Within r2SCAN, Fe2Pd5Pt (space group Pbam) is found to have a net magnetic moment μ of 1.14 μB per atom.

Hg4 S1 Se7 Zn4 (space group P1) was studied in Stillinger-Weber (force field), where its polycrystalline shear wave velocity equals 1.850 km s⁻¹ and its Debye characteristic temperature from elastic data equals 211.4 K.

Within r2SCAN+rVV10, H1 In1 K1 (space group R3̄m) is found to have a reflectance at a wavelength of 450 nm of 37 %, a reflectance at a wavelength of 550 nm of 41 %, a reflectance at a wavelength of 633 nm of 35 % and a reflectance at a wavelength of 650 nm of 34 %.

niobium(V) oxynitride (NbON) (space group P2₁/m) was studied in r2SCAN, where its calculated direct band gap equals 1.95 eV. In experiments on NbON (P21/c), the band gap is 2.1 eV (film).

F6 Mg2 Mn1 (space group P4₂/mnm) was studied in r2SCAN+U, where its electron effective mass in the ab plane equals 0.55 m_0 and its electron effective mass along the c axis equals 0.52 m_0.

Within r2SCAN, Am3 Nb1 O6 (space group P2₁/c) is found to have a hole effective mass along the c axis of 6.1 m_0 and a hole effective mass along b of 20 m_0.

Within r2SCAN, Ba2 O6 Pd1 Ti1 (space group Fm3̄m) is found to have a me* (DOS) of 3.7 m_0, a conduction-band effective DOS at 300 K of 1.8e+20 per cm³, an energy separation to the next conduction band of 0.00 eV, an effective mass of holes of 3.7 m_0, a mdh* of 14 m_0 and an effective density of states for holes at T = 300 K of 1.3e+21 per cm³.

lithium niobate-type zinc metagermanate (uniaxial strain ε = -1% along [112̄0]) was studied in PBEsol, where its E_strain equals 0.916 meV atom⁻¹ and its uniaxial stress (+ tensile, − compressive) equals -3.066 GPa.

Within r2SCAN+rVV10, Na3AcBi2S6 (space group C2/m) is found to have a me* (DOS) of 1.8 m_0, a conduction-band effective DOS at 300 K of 6.2e+19 per cm³, an energy separation to the next conduction band of 0.47 eV, an effective mass of holes of 1.1 m_0, a mdh* of 3.6 m_0 and an effective density of states for holes at T = 300 K of 1.7e+20 per cm³.

Within r2SCAN+rVV10 with HSE06 band edges, an IrGe₄(0001) contact on TlI(010) (remark: this method failed a lab check: a barrier's change between two metals on one substrate) is found to have a p-type barrier height of 1.32 eV.

Within r2SCAN, Ir3 Ni1 (space group C2/m) is found to have an average interband contribution to Im(ε) in the 800–2500 nm range of 96.

Within r2SCAN+U, Bi2FeCrO6 (space group R3) is found to have a calculated E_gap of 1.83 eV. In experiments on Bi2FeCrO6 (phase not stated), the band gap is 1.5 eV (solar cell absorber, gap depends on Fe/Cr ordering).

Within derived from AMSET without the carriers' screening of phonons (r2SCAN's bands fitted to HSE06's, with spin-orbit coupling), and from the phonons' Boltzmann equation (r2SCAN), cuprous sulfide (Cu₂S) (space group P4₃2₁2) is found to have a dimensionless figure of merit at 600 K, optimized over hole concentration, with the phonon thermal conductivity scaled from 300 K of 1.893.

Within r2SCAN+rVV10, tetragonal HfO₂(001) (distorted by relaxation) on cubic TaN(100) (remark: carriers leaked into the film; an idealized interface; this method failed its lab check) is found to have an inverse interfacial capacitance density in the optical limit of -0.3 m²/F and a clamped-ion EOT penalty of -0.1 Å.

Pu2 Se6 Tl3 Y1 (space group C2/m) was studied in HSE06, where its calculated E_gap equals 1.98 eV.

Within PBEsol, Fe1 La1 Si3 (space group I4mm) (uniaxial strain ε = -4.5% along [110]) is found to have a calculated E_gap of 0.00 eV.